Calculated properties

compound  symmetry  measured  method  average volume per atom [Å^3/atom]
AgYS₂  C2  -  r2SCAN  22
CsB₃S₅  P1  -  HSE06  24
MoCu2Al  P63/mmc  -  r2SCAN  14
Cs₂Ge₃Br₈  C2/m  -  r²SCAN+rVV10  37
Cs₂TeCl₄Br₂  I4/mmm  -  r2SCAN  35
PrBr₂Cl  P2₁/m  -  r²SCAN+rVV10  29
ZnHgPb₂S₄  R3m  -  PBEsol  27
Al₃P₂As  I4̄m2  -  LDA  21
CuSO₄·3H₂O  Cc  volume 8.83 Å³/atom (100 K, diffraction)  r²SCAN+rVV10  9
ThLi₂K₂S₄  C2/m  -  r2SCAN  24
AuSr₂N  Cmcm  volume 23.61 Å³/atom (diffraction)  r2SCAN  23
hollandite-type Ru₄KO₈  -  volume 11.75 Å³/atom (diffraction)  r2SCAN  12
CdSr₂O₃  I4/mmm  -  HSE06  16
Cu₂RuW  Ama2  -  r²SCAN+D3(BJ)-ATM  13
Ba₃S₄I₂  C2/c  -  r²SCAN+rVV10  33
La2InSn  Imma  -  r2SCAN  30